First-principles data

When the nitrogen-sulfur pair ($\mathrm{N_{C}}$–$\mathrm{S_{C}}$) in 4H-SiC is calculated with hybrid DFT (HSE06), the binding energy (positive = bound) for ($\mathrm{N_{C}}$-$\mathrm{S_{C}}$)$^{3+}$ from $\mathrm{N_{C}}^{+}$ + $\mathrm{S_{C}}^{2+}$ is -0.90 eV, the binding energy (positive = bound) for ($\mathrm{N_{C}}$-$\mathrm{S_{C}}$)$^{2+}$ from $\mathrm{N_{C}}^{+}$ + $\mathrm{S_{C}}^{+}$ is -0.33 eV, the binding energy (positive = bound) for ($\mathrm{N_{C}}$-$\mathrm{S_{C}}$)$^{+}$ from $\mathrm{N_{C}}^{+}$ + $\mathrm{S_{C}}^{0}$ is 0.38 eV and the binding energy (positive = bound) for ($\mathrm{N_{C}}$-$\mathrm{S_{C}}$)$^{0}$ from $\mathrm{N_{C}}^{+}$ + $\mathrm{S_{C}}^{0}$ + e⁻ is 0.44 eV. When Sc$_{12}$Co$_6$Ag [Im-3] is calculated with DFT (r2SCAN), the Co quadrupolar coupling constant C$_Q$ (absolute value) is 51.0 MHz, the highest NQR transition frequency for Co is 10.6 MHz and the EFG tensor eigenvalue V$_{zz}$ for Ag is 0.00 ×10²¹ V/m². When C$_8$H$_8$O$_4$W [Aea2] is calculated with r²SCAN+rVV10, the average Bader charge of W is 1.64 e, the average Bader charge of H is 0.06 e, the average Bader charge of C is 0.34 e and the average Bader charge of O is -1.20 e. We ran DFT (r2SCAN) on Hf$_2$InB [P6$_3$/mmc] and found that its In quadrupolar coupling constant C$_Q$ (absolute value) is 528 MHz, its highest NQR transition frequency for In is 87.9 MHz, its EFG tensor eigenvalue V$_{zz}$ for B is 0.20 ×10²¹ V/m², its electric field gradient asymmetry η at the boron nucleus is 0.00, its B quadrupolar coupling constant C$_Q$ (absolute value) is 0.200 MHz and its highest NQR transition frequency for B is 0.100 MHz. When BaLaPd$_2$Sb$_2$ [P-3m1] is calculated with r²SCAN+rVV10, the magnetic moment per atom is 0.00 Bohr magnetons per atom. We ran hybrid DFT (HSE06) on the (1-32) Lu$_4$Zr$_3$O$_{12}$ surface [P1] (terminated by Lu$_4$Zr$_3$O$_{11}$ over O, from the bulk band edges) and found that its surface ionization potential is 6.61 eV. We ran DFT (r2SCAN) on the (101) Sr$_2$SiO$_3$Cl$_2$ surface [I4/m] (terminated by Sr over OCl, from the bulk band edges) and found that its surface ionization potential is 6.13 eV. We ran DFT (r2SCAN) on Ba4In2F [I4/mmm] and found that its relative change in magnetic moment per unit volumetric strain, (dM/M)/(dV/V) is 2.66 and its bulk modulus B is 23.2 GPa. When Na$_2$LiInBr$_2$Cl$_4$ [P1] is calculated with hybrid DFT (HSE06) (remark: doubtful: it includes the strain energy of another functional's geometry), the enthalpy of mixing ΔH$_{mix}$ from the R3 end members Na$_2$LiInBr$_6$ and Na$_2$LiInCl$_6$ is 0.393 meV/atom. When BaScB$_2$O$_6$ [R-3] (-1% [1-100] uniaxial strain) is calculated with DFT (r2SCAN), the average transverse strain is 0.373 %. We ran DFT (r2SCAN) on the (010) LaYO$_3$ surface [Imma] (terminated by half a plane of LaO over O, from the bulk band edges) and found that its E$_{vac}$ − E$_{CBM}$ is -0.74 eV. We ran DFT (r2SCAN) on Ag3F12K4Rb [Im-3] and found that its atomic volume is 18.8 A^3/atom. We ran r²SCAN+rVV10 on AgSe$_2$O$_5$ [C2/c] and found that its Ag-projected ⟨ω$_{ph}$⟩ is 136 cm-1, its Se-projected ⟨ω$_{ph}$⟩ is 246 cm-1 and its O-projected ⟨ω$_{ph}$⟩ is 417 cm-1. When Zr$_2$Te$_2$Se [P-3m1] is calculated with r²SCAN+rVV10, the exfoliation energy (E$_{exf}$) is 21.3 meV/Å^2, the energy per atom required to isolate a layer from the bulk is 57 meV/atom, the exfoliation energy from a more stable stacking is 22.0 meV/Å^2, the Fermi-level DOS of the isolated layer is 0.38 per eV per atom and the Φ$_{monolayer}$ is 4.88 eV. When CsAg$_5$Te$_3$ [P4$_2$/mnm] is calculated with MS2, the lattice parameter a is 14.591 angstrom and the unit cell dimension c is 4.506 angstrom. As measured, it has a = 14.672, c = 4.601 Å (diffraction). We ran PET-OMAD-S (machine-learned potential) on HfNbN [Cmmm] and found that its lowest ω$_{opt}$(Γ) (< 0 if imaginary) is -87.58 cm-1. We ran DFT (r2SCAN) on Sc$_4$SbTe$_4$ [C2/m] (-1% [001] uniaxial strain) and found that its N(E) within ~0.2 eV of E$_F$ is 0.323 states/eV per atom, its strain energy is 0.558 meV/atom and its uniaxial stress σ (positive in tension) is -0.657 GPa. We ran DFT (r2SCAN) on Na4Np3TaN8 [R-3m] and found that its EFG tensor eigenvalue V$_{zz}$ for Ta is 15.9 ×10²¹ V/m², its electric field gradient asymmetry η at the tantalum nucleus is 0.00, its Ta quadrupolar coupling constant C$_Q$ (absolute value) is 1221 MHz and its highest NQR transition frequency for Ta is 262 MHz. We ran r²SCAN with HSE06 band edges on interstitial Zn in KZn4P3 [R-3m] (remark: further charges may be stable) and found that its transition level ε(2+/0) measured from the VBM is 0.68 eV and its transition level ε(2+/0) measured down from the CBM is 0.52 eV. When Sc2Br2Cl [C2/m] is calculated with r²SCAN+rVV10, the mean Bader basin volume V$_{Bader}$ of Sc is 15.8 Å3, the mean Bader basin volume V$_{Bader}$ of Br is 36.0 Å3 and the mean Bader basin volume V$_{Bader}$ of Cl is 28.7 Å3. When UIrGa$_5$ [P4/mmm] (uniaxial strain ∥ [100]: +1.5%, transverse dimensions constant) is calculated with DFT (r2SCAN), the computed energy gap is 0.00 eV. We ran r²SCAN+rVV10 on the Ba$_2$SnO$_4$ (001) (I4/mmm)/CdTe (100) (F-43m) interface and found that its work of separation is 0.571 J/m², its minimum atom–atom distance between film and substrate is 2.20 angstrom and its interface dipole potential step ΔV is -2.17 eV. When C$_{18}$F$_{16}$ [P-1] is calculated with hybrid DFT (HSE06), the computed E$_g$ (direct) is 3.53 eV and the computed band-gap energy (incl. SOC) is 3.53 eV. We ran r²SCAN+rVV10 on Au$_2$SiTe$_3$ [Imm2] and found that its gold 5d occupation number per atom is 9.7, its mean energy of the filled gold 5d states measured from the Fermi level is -4.23 eV, its silicon 3p occupation number per atom is 2.5, its tellurium 5s occupation number per atom is 1.8, its mean energy of the filled tellurium 5s states measured from the Fermi level is -12.04 eV and its tellurium 5p occupation number per atom is 4.3.